Computed values

Zr3PdAu2Al3 in P-62m / DFT-r2SCAN / V/N: 18 Å³/atom
SrMg11Al in C2/m / DFT-r2SCAN / C44: 37.3 GPa / C55: 26.9 GPa / C66: 24.7 GPa / C15: -0.3 GPa / C25: -3.1 GPa / C35: 0.7 GPa
layered perovskite Ca2Nb2O7 in P2_1, He_i / DFT-r2SCAN / He binding energy (one added atom): -0.37 eV / partial atomic volume of a single added He atom: 2.7 Å3 / net cell magnetic moment change ΔM for one added He atom: 0.00 Bohr magnetons
Co3Ni in P-6m2, at 8 GPa / DFT-PBEsol / DOS within ~0.2 eV of EF: 0.952 states/eV per atom / avg. Fermi velocity vF: 3.049 10⁵ m/s / spin polarization near the Fermi level: -67.23 % / maximum site-projected spin moment: 1.575 Bohr magnetons
Sr2Rh3Ga in R-3m / DFT-r2SCAN / average volume of strontium atoms by Bader partitioning: 16.8 Å3 / average volume of rhodium atoms by Bader partitioning: 21.6 Å3 / average volume of gallium atoms by Bader partitioning: 16.2 Å3
KMgMnCl6 in C2/c / r2SCAN+U+rVV10 / magnetic moment at the Mn site: 3.79 Bohr magnetons
Sr2Pt4In3Bi in P-4m2 / DFT-r2SCAN / unscreened plasma energy of the conduction electrons: 4.09 eV / smallest eigenvalue of the unscreened plasma frequency tensor: 2.19 eV / lowest plasmon energy ħω_pl: 10.85 eV / quasi-static Q_LSPR (−ε1/ε2) at 633 nm: 0.92 / percentage of solar radiation absorbed by an opaque slab: 34 % / daylight transmission at 10 nm thickness: 39 %
LiLa4CoO8 in Cmmm / r2SCAN+U / conduction-band effective mass along a: 40 m_e
I4/mcm CuAl2(110) on P42/nmc ZrO2(001) / r2SCAN+rVV10 / d_min (film–substrate): 1.79 angstrom / interface dipole: 0.72 eV
2H-SiC in P6_3mc, biaxially strained by +2.4% in the (11-20) plane, cell otherwise fixed / DFT-PBEsol / softest optical mode frequency at q = 0 (negative if unstable): 252.8 cm⁻¹ / average electronic part of the relative permittivity: 7.304 / isotropically averaged refractive index n(λ → ∞): 2.703 [experiment: unstrained SiC (2H, P63mc): refractive index 2.6686 (at 500 nm); unstrained SiC (P63mc): electronic permittivity 6.84 (along c, long-wavelength limit of Cauchy fit to measured indices)]
Co2FeSi in Fm-3m, dilute Pd solute / DFT-r2SCAN (remark: it replaces Si; with a chemical potential of -1.23 eV for the replaced atom) / E_sol relative to the pure solute element: 0.55 eV
Na3La2TmTe6 in C2/m / r2SCAN+rVV10 / conduction-band density-of-states effective mass: 1.3 m_e / effective density of states in the conduction band at 300 K: 3.7e+19 per cm³ / energy separation to the next conduction band: 0.18 eV / effective mass of a hole (m*h): 0.95 m_e / valence-band density-of-states effective mass: 2.0 m_e / effective density of states in the valence band at 300 K: 7.3e+19 per cm³